crystal, theory, theoretical E_gap [eV], experimental value
cubic AlAs, DFT (r2SCAN), 1.8, band gap 2.16 eV